{"formula": "Sr₃NiInO₆", "sg": "C2/c", "xc": "r²SCAN+U shifted to the HSE06 gap", "RI (long-wavelength limit)": 2.03, "clamped-ion dielectric permittivity ε(∞)": 4.12, "index of refraction at 589 nm": 2.13, "optical anisotropy Δn in the long-wavelength limit": 0.182, "double refraction for 589 nm light": 0.255, "absorption threshold for vertical transitions at α = 1 μm⁻¹ [eV]": 2.47}
{"formula": "cubic CsHgCl₃", "sg": "Pm3̄m", "xc": "r²SCAN+rVV10", "elastic stiffness constant C11 [GPa]": 61.5, "elastic stiffness constant C12 [GPa]": 25.2, "elastic stiffness constant C44 [GPa]": 11.9}
{"formula": "Ti₈Mo₂NiPt", "sg": "I4/mmm", "case": "-1.5% (100) biaxial strain", "xc": "r2SCAN meta-GGA", "mean density of states in a window of roughly ±0.4 eV centred on E_F [states/eV per atom]": 1.237, "strain-induced change in total energy [meV per atom]": 4.550, "mean in-plane stress σ_∥ (positive = tensile) [GPa]": -3.002}
{"formula": "SrLuIO6", "sg": "P-31c", "xc": "r²SCAN shifted to the HSE06 gap", "ordinary index n_o at 589 nm (E ⊥ c)": 1.84, "index of refraction for c-polarized light (589 nm)": 1.76}
{"formula": "AgSbTe₂", "sg": "Amm2", "xc": "DFT-LDA", "V/N [Å^3/atom]": 27, "expt.": "AgSbTe2 (P4/mmm): volume = 27.91 Å³/atom (293 K, diffraction)"}
{"formula": "Ag₃NbTe₄", "sg": "P4̄3m", "xc": "r²SCAN+rVV10", "hull distance [meV per atom]": 9, "E_coh [eV atom⁻¹]": 3.54, "mass density [g/cm3]": 6.05, "formation energy per atom including spin-orbit coupling [eV atom⁻¹]": -0.245}
{"formula": "TiPdZn₆", "sg": "P4/mmm", "xc": "r2SCAN meta-GGA", "unscreened plasma frequency [eV]": 4.80, "rms Fermi velocity ⟨v_F²⟩^(1/2) [×10⁵ m/s]": 6.60, "ρ·λ [×10⁻¹⁶ Ω m²]": 14.6, "minimum plasma frequency [eV]": 3.24, "ω_p,max [eV]": 5.42, "figure of merit ρλ along the optimal transport axis [×10⁻¹⁶ Ω m²]": 11.7}
{"formula": "TiV₂O₆", "sg": "Cm", "case": "for T = 600 K", "xc": "r²SCAN+U", "frequency below which phonons contribute 50% of κ_L in 100 nm grains [cm^-1]": 94, "frequency below which phonons contribute 90% of κ_L in 100 nm grains [cm^-1]": 329}
{"formula": "ilmenite-type MnSnO₃", "xc": "r²SCAN+U", "G-modulus [GPa]": 56.9, "Young modulus [GPa]": 152, "ν": 0.34, "mass density [g/cm3]": 6.08, "K [GPa]": 155, "universal anisotropic index": 0.63, "expt.": "MnSnO3 (perovskite, Pnma): bulk modulus = 196 GPa (powder, isothermal, high-pressure phase, extrapolated to zero pressure, K' assumed 4, diamond anvil cell XRD)"}
{"formula": "LaPd₄Si₁₂", "sg": "Im3̄", "xc": "r2SCAN meta-GGA", "density of states at the Fermi energy [per eV per atom]": 0.51}
{"formula": "RbSeS4", "sg": "P-1", "xc": "r²SCAN+rVV10 shifted to the HSE06 gap", "calculated absorption edge offset above E_g [eV]": 0.17, "absorption threshold for vertical transitions at α = 10 μm⁻¹ [eV]": 2.37, "direct-transition absorption coefficient α(589 nm) [per μm]": 1.8, "ideal solar cell efficiency η (thickness L = 0.5 μm, direct absorption) [%]": 22.0}
{"formula": "EuNi₂Ga₃", "sg": "P6/mmm", "xc": "r2SCAN meta-GGA", "incompressibility [GPa]": 105}
{"formula": "Au3AsS3", "sg": "R3c", "xc": "HSE06 hybrid DFT", "clamped-ion dielectric permittivity ε(∞)": 7.77, "refractive index": 2.79, "birefringence magnitude": 0.068, "sub-bandgap reflectance": 0.223, "α_e [Å³ per formula unit]": 25.7}
{"formula": "ScNi₂Zn", "sg": "P4/mmm", "xc": "DFT (PBEsol)", "lowest zone-center optical phonon frequency (negative if imaginary) [cm^-1]": 161.8}
{"formula": "BaCaPd₂", "sg": "Amm2", "xc": "r2SCAN meta-GGA", "interband contribution to ε_2 at 0.5 eV": 45, "interband contribution to ε_2 at 0.75 eV": 34, "interband contribution to ε_2 at 1 eV": 29, "interband contribution to ε_2 at 1.25 eV": 22, "interband contribution to ε_2 at 1.5 eV": 19, "interband contribution to ε_2 at 2 eV": 10}
{"formula": "columbite CaNb₂O₆(010)/cubic GaP(110)", "xc": "r²SCAN+rVV10", "work of separation (WoS) [J/m^2]": 0.790, "shortest nearest-neighbour distance across the interface [Å]": 1.92, "interface dipole [eV]": -0.357}